| crystal | symmetry | system | theory | remark | result | expt. |
|---|---|---|---|---|---|---|
| TaNb2Pt3 | P4/mmm, No. 123 | - | PBEsol+DMFT | - | electronic heat capacity coefficient γ 8.196 mJ/(mol K²) | - |
| ScFe3Rh4 | P4/mmm, No. 123 | - | r²SCAN | - | energy above hull 30 meV/atom; cohesive energy 5.39 eV/atom; states at Fermi level 0.67 per eV per atom; unenhanced Sommerfeld coefficient 12.64 mJ/(mol K²); density 9.18 g/cm³ | - |
| Zr12TiIn3 | P4/mmm, No. 123 | - | r²SCAN | - | energy above hull 24 meV/atom; cohesive energy 5.21 eV/atom; states at Fermi level 0.92 per eV per atom; unenhanced Sommerfeld coefficient 34.7 mJ/(mol K²); density 6.94 g/cm³ | - |
| CrWP8 | C2, No. 5 | - | PBEsol+DMFT | - | electronic heat capacity coefficient γ 3.77 mJ/(mol K²) | - |
| a-C-B (47 at.% B, balance C, 2.710 g/cm3) | - | - | r²SCAN+rVV10 | a learned potential made the glass | vibrational entropy at 300 K 0.714 k_B per atom; zero-point energy 142 meV/atom | - |
| Zr2Ti5Ni2Al | P4/mbm, No. 127 | - | r²SCAN | - | energy above hull 72 meV/atom; cohesive energy 5.00 eV/atom; states at Fermi level 0.88 per eV per atom; unenhanced Sommerfeld coefficient 20.8 mJ/(mol K²); density 5.49 g/cm³ | - |
| YZr2NiCu2Al3 | Amm2, No. 38 | - | r²SCAN | - | energy above hull 28 meV/atom; cohesive energy 4.83 eV/atom; states at Fermi level 0.63 per eV per atom; unenhanced Sommerfeld coefficient 13.50 mJ/(mol K²); density 5.83 g/cm³ | - |
| LaPtGeSi | Cmcm, No. 63 | - | r²SCAN | - | energy above hull 0.0 meV/atom; cohesive energy 5.65 eV/atom; states at Fermi level 0.32 per eV per atom; unenhanced Sommerfeld coefficient 3.00 mJ/(mol K²); density 8.86 g/cm³; formation energy with spin-orbit coupling -1.105 eV/atom | - |
| PtAgBi2 | P-3m1, No. 164 | - | r²SCAN+rVV10 | - | energy above hull 67 meV/atom; cohesive energy 3.74 eV/atom; states at Fermi level 0.34 per eV per atom; unenhanced Sommerfeld coefficient 3.20 mJ/(mol K²); density 12.41 g/cm³; formation energy with spin-orbit coupling -0.070 eV/atom | - |
| EuHAsO4 | P2/c, No. 13 | - | r²SCAN | - | energy above hull 96 meV/atom; cohesive energy 4.64 eV/atom; states at Fermi level 0.13 per eV per atom; unenhanced Sommerfeld coefficient 2.17 mJ/(mol K²); density 5.61 g/cm³ | - |
| NiSn3 | P6_3/m, No. 176 | - | r²SCAN | - | energy above hull 169 meV/atom; cohesive energy 3.54 eV/atom; states at Fermi level 0.35 per eV per atom; unenhanced Sommerfeld coefficient 3.28 mJ/(mol K²); density 7.90 g/cm³; formation energy with spin-orbit coupling 0.069 eV/atom | - |
| Ti2Cr3Mo | R-3m | - | PBEsol+DMFT | - | electronic heat capacity coefficient γ 9.876 mJ/(mol K²) | - |
| Mn(H2PO4)2·2H2O | P2_1/c, No. 14 | - | r²SCAN+U+rVV10 | - | isochoric heat capacity (50 K) 48 J/(mol K); isochoric heat capacity (100 K) 109 J/(mol K); isochoric heat capacity (200 K) 193 J/(mol K); isochoric heat capacity (298 K) 258 J/(mol K); isochoric heat capacity (600 K) 372 J/(mol K); isochoric heat capacity (1000 K) 435 J/(mol K) | - |
| BaSr2Ga | Cmcm, No. 63 | - | r²SCAN | - | energy above hull 29 meV/atom; cohesive energy 2.35 eV/atom; states at Fermi level 0.27 per eV per atom; unenhanced Sommerfeld coefficient 2.52 mJ/(mol K²); density 3.65 g/cm³ | - |
| a-SiAlZrON (32.1 at.% Si, 4.9 at.% Al, 3.7 at.% Zr, 20.2 at.% O and 39.2 at.% N) | - | - | r²SCAN+rVV10 | a learned potential made the glass | vibrational entropy at 300 K 1.41 k_B per atom; zero-point energy 104 meV/atom | - |
| Y2Ni2Ag | P4/mbm, No. 127 | - | r²SCAN | - | energy above hull 22 meV/atom; cohesive energy 4.43 eV/atom; states at Fermi level 0.69 per eV per atom; unenhanced Sommerfeld coefficient 8.15 mJ/(mol K²); density 6.96 g/cm³ | - |
| Cr | Im-3m | - | PBEsol+DMFT | - | electronic heat capacity coefficient γ 1.921 mJ/(mol K²) | Sommerfeld coefficient 1.4 mJ/(mol K²) (bcc) |
| TaS2 | Fmm2, No. 42 | - | r²SCAN+rVV10 | - | energy above hull 6 meV/atom; cohesive energy 6.03 eV/atom; states at Fermi level 0.57 per eV per atom; unenhanced Sommerfeld coefficient 4.05 mJ/(mol K²); density 6.82 g/cm³; formation energy with spin-orbit coupling -1.200 eV/atom | TaS2 (1T, P-3m1): Sommerfeld coefficient 1.401 mJ/(mol K²) (powder, quenched; linear fit, large low-T deviation, may include impurity contribution, low-temperature heat capacity); TaS2 (hexagonal): formation enthalpy -354 kJ/mol, or -1.223 eV/atom (298 K); TaS2 (hexagonal, P63/mmc): density 6.86 g/cm³; TaS2 (phase not stated): cohesive energy 5.87 eV per atom |
| HfMoSi4C6 | Pmm2, No. 25 | - | PBEsol+DMFT | - | electronic heat capacity coefficient γ 4.79 mJ/(mol K²) | - |
| Mg14AgAl | P4/mmm, No. 123 | - | r²SCAN | - | energy above hull 36 meV/atom; cohesive energy 1.90 eV/atom; states at Fermi level 0.37 per eV per atom; unenhanced Sommerfeld coefficient 14.1 mJ/(mol K²); density 2.30 g/cm³ | - |
| rutile-type RuO2 | - | double counting: following, bands: pbesol, kelvin: 600 | PBEsol+DMFT at 600 K | - | magnetic ions' share of the states at the poorer edge of the gap by DMFT, taken as 0 if there is no gap or a wide band sets it 0.00 %; electronic heat capacity coefficient by DMFT 14.7 mJ/(mol K²) | RuO2 (P42/mnm): Sommerfeld coefficient 5.13 mJ/(mol K²) (from 1.1 to 10 K, from the heat capacity, on a single crystal) |
| LaPdAsO | P4/nmm, No. 129 | - | r²SCAN | - | energy above hull 0.0 meV/atom; cohesive energy 5.50 eV/atom; states at Fermi level 0.37 per eV per atom; unenhanced Sommerfeld coefficient 3.44 mJ/(mol K²); density 7.45 g/cm³ | - |
| Cr3Si-type Nb3Os | - | - | r²SCAN | - | energy above hull 0.0 meV/atom; cohesive energy 7.16 eV/atom; states at Fermi level 0.65 per eV per atom; unenhanced Sommerfeld coefficient 6.16 mJ/(mol K²); density 11.43 g/cm³; formation energy with spin-orbit coupling -0.315 eV/atom | density 11.59 g/cm³ |
| In2Se3 | C2/m, No. 12 | - | r²SCAN+rVV10 | - | isochoric heat capacity (50 K) 54.5 J/(mol K); isochoric heat capacity (100 K) 95.0 J/(mol K); isochoric heat capacity (200 K) 116.0 J/(mol K); isochoric heat capacity (298 K) 120.5 J/(mol K); isochoric heat capacity (600 K) 123.5 J/(mol K); isochoric heat capacity (1000 K) 124.5 J/(mol K) | In2Se3 (α_H (hexagonal)): heat capacity 121.1 J/(mol K) (298.15 K, extrapolated from data up to 285 K, calorimetry) |